| compound | cell volume, lab-measured |
|---|---|
| Bi2Te3 (rhombohedral tetradymite, R-3m, hexagonal axes, Z = 3, 300 K, hexagonal setting, neutron powder diffraction) | 507.8 Å³, or 33.85 Å³ per atom |
| LaAu2Bi (hexagonal P63/mmc, P63/mmc, Z = 2, single crystal, 296 K, single-crystal X-ray diffraction) | 196.4 Å³, or 24.55 Å³ per atom |